DFT results

orthorhombic Ba$_4$Ir$_3$O$_{10}$ in Cmce; r2SCAN meta-GGA; average volume per atom 14.9 A^3/atom [measured: volume 14.98 Å³/atom (diffraction)]
cubic platinum digermanide in Fm$\bar{3}$m; WC; wavenumber of the lowest-lying optical phonon at the Brillouin zone centre (negative if imaginary) 163.1 cm-1
rhombohedral Cs$_3$Rb$_3$CaCl$_8$ in R$\bar{3}$m; r2SCAN+rVV10; effective mass of electrons 0.53 m_0
tetragonal Ca$_2$Zn$_5$Al$_3$ in P$\bar{4}$m2; r2SCAN meta-GGA; optical reflectivity R at 450 nm 62 %; optical reflectivity R at 550 nm 57 %; optical reflectivity R at 633 nm 58 %; optical reflectivity R at 650 nm 60 %
monoclinic Sr$_2$CaSnSe$_4$ in P2/m; r2SCAN+rVV10; splitting of the top two valence bands 1.10 eV
CaHPO3·H2O in P21/c; r2SCAN+rVV10 and r2SCAN; electron polaron coupling constant α 5.28; electron polaron binding energy 344 meV; hole Fröhlich coupling constant 12.0; mean LO phonon frequency ω$_{LO}$ 60 meV
ZnIn2Se2S2 in C2, at 300 K; r2SCAN+rVV10; cubic anharmonic force as a percentage of the harmonic force at classical thermal displacements 20; 4ph percentage of the scattering rate of heat-carrying modes 9; percent of lattice heat conduction due to interband phonon tunneling 1
cubic MgAuSb in F$\bar{4}$3m; GGA-PBEsol; Poisson's ratio (Voigt–Reuss–Hill average) 0.343; speed of sound (longitudinal, polycrystalline) 3.722 km/s; polycrystalline transverse sound velocity 1.822 km/s; Θ$_D$ (elastic) 216.2 K
BiSF in Pnma; PET-MAD-S 1.6+D3(BJ) (machine-learned potential); enthalpy of formation -1.49 eV atom⁻¹
chalcopyrite CuInSe2 in I-42d, +5.4% shear strain between [001] and [100]; GAM; ΔE vs. the undeformed cell 6.928 meV per atom; shear stress σ$_s$ 1.509 GPa
Fm$\bar{3}$m platinum(110) on top of Cmc2$_1$ strontium pyroniobate (010); r2SCAN+rVV10; shortest film–substrate distance 2.10 Å; interfacial dipole 1.53 eV
La3NiAg in C2/m; r2SCAN meta-GGA; enthalpy of formation -0.22 eV atom⁻¹
orthorhombic Nb$_6$Mn$_5$Ru in Immm; PBEsol+SOC; electronic DOS in a window of about ±0.4 eV centered on the Fermi energy 0.666 states/eV per atom
ZrHf2Ru3 in P4/mmm; HSE06 hybrid DFT; calculated energy gap 0.00 eV
P4/mmm CoPt(100)/Fm$\bar{3}$m ceria(110) stack; r2SCAN+rVV10 with HSE06 band edges (remark: this method failed a lab check: a barrier's change between two metals on one substrate); Schottky barrier Φ$_n$ 0.76 eV; Schottky barrier Φ$_p$ 2.71 eV
monoclinic Sc$_8$Ga$_2$Ge in C2/m; r2SCAN meta-GGA; average volume per atom 21.7 A^3/atom